Simulation summary

Zn4B6O13 (I-43m), Ge on B's site, in the growth that favours it most by r2SCAN with HSE06 band edges => defect formation energy ΔHD,q (q = -1, EF = EV) 8.16 eV
CdCl2 (R-3m), sheet, 5 layers by rev-vdW-DF2 => energy of cleavage 0.20 J m-2
monoclinic AuIr3La6 (P21/m) by r2SCAN => La 5d contribution to N(EF) in states per eV per La atom 0.66, La 4f contribution to N(EF) in states per eV per La atom 0.064, Ir 5d contribution to N(EF) in states per eV per Ir atom 0.11, Au 5d contribution to N(EF) in states per eV per Au atom 0.040
cubic AuNi4Yb (F-43m), (100) slab, outermost layer a half-occupied layer of Au, subsurface 2 Ni by r2SCAN => atom-projected moment m of the Ni atoms closest to the surface 0.57 Bohr magnetons, atom-projected moment m of the Yb atoms closest to the surface 0.43 Bohr magnetons
tetragonal GaHgInTe4 (I-4) by r2SCAN+rVV10 => DOS effective mass md* of the conduction band 0.12 m0, Nc at 300 K 1e+18 cm^-3, energy separation between the two lowest conduction bands 0.52 eV, mh* 0.48 m0, hole DOS mass mdh 1.1 m0, valence band effective density of states Nv at 300 K 3e+19 cm^-3
cubic Gd2O7V2 (Fd-3m) by r2SCAN+U => depth of the opposite-spin VBM below the overall VBM 1.25 eV, opposite-spin conduction band edge above the CBM 1.03 eV
orthorhombic IrLa2Mg4Pt (Amm2) by r2SCAN => lightness (L*) 78, CIE a* 0.00, b* (CIELAB color) 2, C* (CIELAB color) 2
monoclinic AgAuS (P21/m), n-type carriers by HSE06 + SOC => highest power factor normalised by the relaxation time at 300 K 2.6 ×10¹⁰ W/(m K² s), highest power factor normalised by the relaxation time at 600 K 6.9 ×10¹⁰ W/(m K² s), highest power factor normalised by the relaxation time at 900 K 12 ×10¹⁰ W/(m K² s)
FePd5S (P4/mmm) by r2SCAN => density of electronic states at εF 0.47 per eV per atom
monoclinic BH9N3P (P21/c) by r2SCAN+rVV10 => cell volume per atom 8.8 Å³/atom; vs experiment: volume = 9.78 Å³/atom (diffraction)
orthorhombic F2S3SnSr2 (Pnma) by r2SCAN => bulk modulus 50 GPa
rhombohedral SbScSe3 (R3m) by r2SCAN+rVV10 => mean on-site interatomic force constant (IFC) for Sc 116 N/m, mean on-site interatomic force constant (IFC) for Sb 98 N/m, mean on-site interatomic force constant (IFC) for Se 89 N/m